RbBaUO4 (space group I4mm) | r2SCAN+U | energy above hull: 0.0 meV/atom | density: 6.64 g/cm³
I4/mmm Sr2ZnN2(110) on P63mc ZnO(10-10), fit 2 | r2SCAN+rVV10 with HSE06 band edges | valence offset (film less substrate): 1.06 eV | conduction offset (film less substrate): 0.164 eV
VN (vanadium nitride) (space group I41md) | r2SCAN | volume: 8 Å³/atom [experiment: VN (Fm-3m): volume = 8.79 Å³/atom (diffraction)]
Bi2SbTe (space group R-3m) | r2SCAN+rVV10 | elastic constant (C11): 73.7 GPa | elastic constant (C12): 39.4 GPa | elastic constant (C13): 55.9 GPa | elastic constant (C33): 62.5 GPa | elastic constant (C44): 32.3 GPa | elastic constant (C14): 22.3 GPa
CdVAlO4 (space group Imma) | PBEsol | volume: 11 Å³/atom
Zr5BBi3 (space group P63/mcm) | r2SCAN | electrons per atom (filled shells, Zr 4d): 3.2 | band centre from the Fermi level (filled shells, Zr 4d): -2.31 eV | electrons per atom (filled shells, B 2p): 2.5 | band centre from the Fermi level (filled shells, B 2p): -2.56 eV | electrons per atom (filled shells, Bi 6s): 1.6 | band centre from the Fermi level (filled shells, Bi 6s): -12.08 eV
Y2ReB6 (space group Pbam) | r2SCAN | reflectance (450 nm): 42 % | reflectance (550 nm): 41 % | reflectance (633 nm): 39 % | reflectance (650 nm): 39 %
C12H14N2S6 (space group P-1) | r2SCAN+rVV10 | energy above hull: 166 meV/atom | cohesive energy: 4.53 eV/atom | density: 1.67 g/cm³